Values from experiment

In the laboratory, MnVAgO4 (Pnma, Z = 4, single crystal, single-crystal X-ray diffraction) shows a volume of the conventional unit cell of 346.5 Å³.
According to lab measurements, CH9N9 (P-1, 38 atoms per cell, 193 K, diffraction) has a volume of the conventional unit cell of 334.5 Å³.
In the laboratory, PbTe (Fm-3m, Z = 4, synchrotron X-ray powder diffraction) shows a volume of the conventional unit cell of 271.8 Å³.
In the laboratory, ThOs2 (MgCu2 type, Fd-3m, 24 atoms per cell) shows a volume of the conventional unit cell of 457.4 Å³.
According to lab measurements, MgV2O4 (Fd-3m, 56 atoms per cell) has a volume of the conventional unit cell of 599.5 Å³.
In the laboratory, KAlF4 (P4/mbm, 12 atoms per cell, diffraction) shows a volume of the conventional unit cell of 156.8 Å³.
According to lab measurements, Sm (β (hcp), P63/mmc, 2 atoms per cell, high-temperature phase, above 734 C) has a volume of the conventional unit cell of 67.92 Å³.
In the laboratory, TmNi2Al3 (HoNi2.6Ga2.4 type, P6/mmm, 18 atoms per cell) shows a volume of the conventional unit cell of 283.2 Å³.
According to lab measurements, PoO2 (Fm-3m, 12 atoms per cell, diffraction) has a volume of the conventional unit cell of 183.9 Å³.
In the laboratory, LaFe4As12 (skutterudite, Im-3, 34 atoms per cell) shows a volume of the conventional unit cell of 577.4 Å³.
According to lab measurements, Sr2TiO3F2 (P4/nmm, 16 atoms per cell, X-ray and neutron powder diffraction) has a volume of the conventional unit cell of 224.4 Å³.
According to lab measurements, C7NF5 (Cmce, Z = 8, diffraction) has a volume of the conventional unit cell of 1335 Å³.